Calculated properties

La2Mn2Si2N in C2/m | DFT-r2SCAN | EFG tensor eigenvalue Vzz for La: 6.23 ×10²¹ V/m² | asymmetry parameter of the electric field gradient at La: 0.82 | size of the La NMR quadrupolar coupling CQ: 31.1 MHz | highest NQR transition frequency for La: 6.17 MHz | EFG tensor eigenvalue Vzz for Mn: -3.41 ×10²¹ V/m² | asymmetry parameter of the electric field gradient at Mn: 0.41
L10 TiIr | DFT-r2SCAN | volumetric mass density: 13.36 g/cc | avg. NN distance rNN: 2.706 Å | lattice parameter a: 2.924 Å | cell parameter along the c axis: 3.491 Å | average distance from Ti to its 12 nearest neighbors: 2.778 Å [observed: a = 2.925, c = 3.446 Å (diffraction)]
ScIr3B in Pm-3m | DFT-r2SCAN | unscreened plasma energy ħω_pl: 4.1 eV | square root of the mean-square Fermi velocity: 0.46 ×10⁶ m/s | density of states at the Fermi level for both spins: 0.41 per eV per atom | dimensionless electron–phonon coupling (EPC) strength λ: 0.38 | electron-phonon coupling parameter for transport: 0.40 | energy below which phonons contribute 50% of the transport coupling constant λtr: 12 meV
CoIr2 in P-62m | DFT-r2SCAN | average volume per atom: 13 Å³ per atom
CsNaTcF6 in P-31c | DFT-r2SCAN | number of electrons in occupied 5p states per Cs atom: 6.0 | occupied Cs 5p band center relative to the valence band maximum: -6.42 eV | number of electrons in occupied 4d states per Tc atom: 4.5 | occupied Tc 4d band center relative to the valence band maximum: -3.19 eV | number of electrons in occupied 2p states per F atom: 5.6 | occupied F 2p band center relative to the valence band maximum: -3.95 eV
Ba4Mn3ScO12 in R-3m | r2SCAN+U | shear elastic modulus: 62.6 GPa | modulus of elasticity in tension: 161 GPa | Poisson's ratio: 0.29 | volumetric mass density: 5.94 g/cc | bulk modulus: 125 GPa | universal anisotropy: 0.48
Cr2Co3Sn2 in R3m, +2% biaxial strain in the (0001) plane | DFT-PBEsol | DOS near EF (about ±0.2 eV): 1.089 states/eV per atom | spin polarization around the Fermi energy: 87.67 % | largest local magnetic moment (spin contribution): 2.486 μ_B | E_strain: 10.64 meV per atom | average of the two in-plane principal stresses (tension taken as positive): 6.026 GPa
Ca2Sc2CBi2 in I4/mmm | DFT-r2SCAN | L* value: 71 | colour parameter a*: -7 | b* coordinate in CIELAB colour space: 0.00 | chroma in the CIE L*a*b* colour space: 7
ScIr3B4 in P6_3/m | r2SCAN + spin-orbit coupling (remark: The undoped crystal's own electrons and holes change the coefficient by 10 μV/K or more up to 10²¹ per cm³ at 300 K, up to 10²¹ at 600 K and up to 10²¹ at 900 K, and the second set's often at heavier doping and lower temperature too. Those values hang on the overlap, and on giving electrons and holes the same relaxation time. r2SCAN can close a real gap. HSE06 gives these bands no gap) | intrinsic Seebeck coefficient at room temperature: 27 μV/K | intrinsic Seebeck coefficient at 600 K: 26 μV/K | intrinsic Seebeck coefficient at 900 K: 13 μV/K
Cu6TaVSe8 in P-4m2 | DD-r2SCANH | calculated Eg: 2.0 eV
CuInSiTe4 in I-4, In-site Pb (PbIn), 1 in 5 | SCAN+rVV10 (remark: doubtful: it includes the strain energy of another functional's geometry) | energy of substitution: 1.0 eV
Cd2Zn3STe4 in R3m | r2SCAN+rVV10 | E_f: -0.5 eV atom⁻¹
Hg3Zn4Te7 in R3m | DFT-PBEsol | average volume per atom: 31 Å³ per atom
BaSi0.125Ge0.875O3 in P2_12_12_1, disordered solid solution | DFT-r2SCAN | avg. NN spacing (Si–O): 1.64 Å | avg. NN spacing (Ge–O): 1.76 Å
InCrF6 in R-3, at 600 K | r2SCAN+U | κL: 3.1 W/mK | κL (isotopically pure): 3.2 W/mK | phonon thermal conductivity κph in grains of size 100 nm: 2.6 W/mK | lattice thermal diffusivity (D_lat): 1.0 mm²/s | isochoric heat capacity Cv: 3.00 MJ/(m³ K) | mode-heat-capacity-weighted average anharmonic linewidth as a percentage of frequency: 6.1
orthorhombic La2TiO5, antisite Ti on the La sublattice (TiLa), site 4c at 0.1 0.25 0.22 | DD-RSH-CAM | transition level ε(1+/0) measured from the VBM: 3.98 eV | transition level ε(1+/0) measured down from the CBM: 2.79 eV